crystal; symmetry; functional; volume [Å³/atom]; experiment
Sr2LaMgIr intermetallic; P4/mmm; r2SCAN; 34.9; -
stronadelphite (strontium fluorapatite); -; r2SCAN; 14.2; volume = 14.05 Å³/atom (diffraction)
CrFe3Rh6; P21/m; r2SCAN; 13.5; -
Zr4IrBi2 intermetallic; I4/mcm; r2SCAN; 24.1; -